Calculated properties

Formula; Symmetry; System; experiment; Method; Result
B2 HRb; -; -; HRb (Fm-3m): optical gap = 4.91 eV (at an unstated temperature, by optical transmission); GGA-PBEsol; calculated electronic band gap 2.2 eV
Br2Cl4Cs2Mo; I4/mmm, tetragonal; K replacing Cs (K_Cs), 1 in 8; -; r²SCANh; "calculated HOMO-LUMO gap 1.108 eV; total magnetization of the cell 8 μB; highest spin moment of any atom 1.523 μB"